DFT results

r2SCAN0 gives calcium acetylide (CaC₂) (space group I4/mmm) a theoretical least direct gap of 4.76 eV. DFT-HSE06 gives K3Re2NCl10 (space group I4/mmm) a theoretical least direct gap of 2.18 eV. DFT-HSE06 gives cobalt gallate (CoGa₂O₄) (space group P4₁22) a theoretical least direct gap of 2.85 eV. DFT-r2SCAN predicts that Ba₂PdPoO₆ (space group Fm3̄m) has a theoretical least direct gap of 0.44 eV and a theoretical band gap with spin-orbit coupling of 0.13 eV. DFT-HSE06 gives AgGaI₄ (space group I4̄) a theoretical least direct gap of 3.34 eV, a theoretical band gap with spin-orbit coupling of 3.00 eV and a theoretical least direct gap with spin-orbit coupling of 3.00 eV. DFT-HSE06 predicts that wurtzite gallium(III) nitride (space group P6₃mc) has a theoretical least direct gap of 3.20 eV and a theoretical band gap with spin-orbit coupling of 3.19 eV. In the lab, GaN (P63mc) shows a band gap of 3.4 eV (wurtzite, optical) and a band gap of 3.44 eV (wurtzite, 300 K). DFT-HSE06 gives Cs₃RbMn₂Br₈ (space group P3̄m1) a theoretical least direct gap of 4.79 eV. GW (G0W0 from r2SCAN) predicts that β-Ga2Se3 (space group Cc) has a theoretical least direct gap of 2.45 eV, a quasiparticle weight at valence top of 0.76, a quasiparticle weight at conduction bottom of 0.79, a theoretical band gap with spin-orbit coupling of 2.41 eV and a theoretical least direct gap with spin-orbit coupling of 2.41 eV. Measurements on Ga2Se3 (Cc) find a band gap of 1.98 eV (β, 300 K, electrical) and a band gap of 1.96 eV (β, 300 K, indirect, electroabsorption). DFT-HSE06 predicts that Cr₄O₇ (space group P1̄) has a theoretical least direct gap of 0.33 eV. DFT-HSE06 predicts that C10H5ClO3 (space group P-1) has a theoretical least direct gap of 3.93 eV and a theoretical band gap with spin-orbit coupling of 3.86 eV. DFT-HSE06 predicts that MgNiBr4 (space group R-3m) has a theoretical least direct gap of 3.81 eV. RPBE predicts that trititanic acid (Ti₃O₅(OH)₂) (space group C2/m) has a theoretical least direct gap of 3.17 eV. When Ti3O5(OH)2 (layered trititanate, C2/m) is measured, the band gap is 3.65 eV (nanostructure, UV-vis diffuse reflectance). DFT-HSE06 gives Ca₂ZnSiTe (space group P6₃/mmc) a theoretical least direct gap of 1.49 eV, a density of 3.92 g/cm³ and an energy above competing phases of 26 meV/atom. DFT-HSE06 gives Li₃SrCuN₂ (space group I4₁md) a theoretical least direct gap of 1.53 eV and a theoretical band gap with spin-orbit coupling of 1.33 eV. DFT-HSE06 gives calcium aluminum pentahydride (CaAlH₅) (space group P2₁/c) a theoretical least direct gap of 3.99 eV and a theoretical band gap with spin-orbit coupling of 3.62 eV. DFT-HSE06 predicts that Cs2Rb2ZnAs2 (space group R-3m) has a theoretical least direct gap of 1.50 eV and a theoretical band gap with spin-orbit coupling of 1.26 eV.